Calculated properties

PBEsol predicts that fcc Al has a mean linear thermal expansion coefficient at 300 K of 19.05 10⁻⁶/K, a mean Grüneisen parameter at 300 K of 2.009, a heat capacity at constant pressure at 300 K of 23.77 J/(mol K) and an entropy at 298.15 K of 26.80 J/(mol K). Measurements on it find a linear thermal expansion coefficient of 23.1 10⁻⁶/K (fcc), a Grüneisen parameter of 2.18 (thermodynamic, from expansion, bulk modulus and specific heat data), a heat capacity of 24 J/(mol K) (fcc, 293 K) and a standard entropy of 28.3 J/(mol K) (fcc, 298 K).
PBEsol, harmonic predicts that tetragonal ThAu$_2$Si$_2$ in No. 139 (element: Au) has a ratio of the lowest phonon gap's upper edge to its lower (1 if there is no gap) by PBEsol of 1.65, a zero-point energy by PBEsol of 29.8 meV per atom, a vibrational entropy at 298 K by PBEsol of 196.0 J/(mol K), a mean frequency of Au's vibrations by PBEsol of 76 cm⁻¹, a mean force constant of Au by PBEsol of 90 N/m and a root-mean-square displacement of Au along one axis at 0 K by PBEsol of 0.0368 Å.
r2SCAN with the coupling to phonons predicts that hexagonal BaPtSb in No. 187 has a Sommerfeld coefficient γ in r2SCAN of 6.77 mJ/(mol K²). As measured, BaPtSb (P-6m2) has a Sommerfeld coefficient of 6.87 mJ/(mol K²) (by heat capacity, on single crystals).
PBEsol predicts that altaite (PbTe) has a mean linear thermal expansion coefficient at 300 K of 18.71 10⁻⁶/K, a heat capacity at constant pressure at 300 K of 51.10 J/(mol K) and an entropy at 298.15 K of 109.10 J/(mol K). As measured, PbTe (Fm-3m) has a linear thermal expansion coefficient of 19.8 10⁻⁶/K (cubic, 300 K), a heat capacity of 50.5 J/(mol K) (298 K) and a standard entropy of 110 J/(mol K) (altaite, 298.15 K).
PBEsol, quasi-harmonic to first order, at constant pressure, with the electrons' part, if any gives hexagonal RhB a heat capacity at constant pressure at 300 K by PBEsol of 40.2 J/(mol K).
PBEsol, harmonic gives Zr5BeIn3 in P63/mcm (element: Be) a ratio of the lowest phonon gap's upper edge to its lower (1 if there is no gap) by PBEsol of 1.68, a zero-point energy by PBEsol of 30.7 meV per atom, a vibrational entropy at 298 K by PBEsol of 327.6 J/(mol K), a harmonic heat capacity at 298 K by PBEsol of 209.7 J/(mol K) and a mean frequency of Be's vibrations by PBEsol of 432 cm⁻¹.
a learned potential, harmonic, on a structure that the potential relaxed and DFT didn't gives tetragonal Na$_4$CoO$_4$ in No. 114 a ratio of the lowest phonon gap's upper edge to its lower (1 if there is no gap) by a learned potential of 1.41, a zero-point energy by a learned potential of 53.6 meV per atom and a vibrational entropy at 298 K by a learned potential of 211.5 J/(mol K).
PET-OMAD-S (machine-learned potential) gives monoclinic ordered Sc$_{0.5}$Ga$_{0.5}$N in No. 8 a mean linear thermal expansion coefficient at 300 K of 5.986 10⁻⁶/K, a mean Grüneisen parameter at 300 K of 1.033, a heat capacity at constant pressure at 300 K of 37.50 J/(mol K) and an entropy at 298.15 K of 34.50 J/(mol K).
r2SCAN, harmonic gives orthorhombic Nd$_3$Cu$_4$Sn$_4$ in No. 71 a vibrational entropy at 298 K by r2SCAN of 451 J/(mol K), a lowest phonon among the waves that double the cell (negative if imaginary) by r2SCAN of 42 cm⁻¹, a highest phonon at Γ without the LO shift by r2SCAN of 194 cm⁻¹, a mean phonon frequency by r2SCAN of 118 cm⁻¹, a zero-point energy by r2SCAN of 22.0 meV per atom and a most imaginary phonon (negative, or 0 if there is none) by r2SCAN of 0 cm⁻¹.
PBEsol predicts that trigonal BaAlSiH in No. 156 has an entropy at 298.15 K of 95.72 J/(mol K).
PBEsol, harmonic, at constant volume gives DyAuIn in P-62m a harmonic heat capacity at 298 K by PBEsol of 73.2 J/(mol K).
a learned potential, harmonic, on a structure that the potential relaxed and DFT didn't predicts that Lu3Si5H in P-62m (element: Si) has a ratio of the lowest phonon gap's upper edge to its lower (1 if there is no gap) by a learned potential of 1.3, a zero-point energy by a learned potential of 53.9 meV per atom, a vibrational entropy at 298 K by a learned potential of 239.4 J/(mol K), a mean frequency of Si's vibrations by a learned potential of 288 cm⁻¹ and a root-mean-square displacement of Si along one axis at 298 K by a learned potential of 0.082 Å.
PET-OMAD-S (machine-learned potential) predicts that tetragonal ordered ZnTe$_{0.5}$Se$_{0.5}$ in No. 115 has a mean linear thermal expansion coefficient at 300 K of 7.800 10⁻⁶/K, a mean Grüneisen parameter at 300 K of 0.817, a heat capacity at constant pressure at 300 K of 48.04 J/(mol K) and an entropy at 298.15 K of 77.94 J/(mol K).
PET-OMAD-S (machine-learned potential) predicts that L12 TaRh$_3$ in No. 221 has a mean linear thermal expansion coefficient at 300 K of 7.235 10⁻⁶/K, a mean Grüneisen parameter at 300 K of 2.111, a heat capacity at constant pressure at 300 K of 95.56 J/(mol K) and an entropy at 298.15 K of 127.24 J/(mol K).
PET-OMAD-S (machine-learned potential) gives rock-salt RbCl (at 2 GPa) a mean linear thermal expansion coefficient at 300 K of 23.16 10⁻⁶/K, a mean Grüneisen parameter at 300 K of 1.433, a heat capacity at constant pressure at 300 K of 50.12 J/(mol K) and an entropy at 298.15 K of 88.78 J/(mol K). Experimentally, RbCl (Fm-3m) at ambient pressure has a Grüneisen parameter of 1.45 (300 K), a heat capacity of 52.4 J/(mol K) (298.15 K, evaluated compilation) and a standard entropy of 95.9 J/(mol K) (298 K). Experimentally, RbCl (NaCl type, Fm-3m) at ambient pressure has a linear thermal expansion coefficient of 36 10⁻⁶/K.
r2SCAN, quasi-harmonic to first order, at constant pressure, with the electrons' part, if any gives LaCo4B4 in P42/n a heat capacity at constant pressure at 300 K by r2SCAN of 177.3 J/(mol K).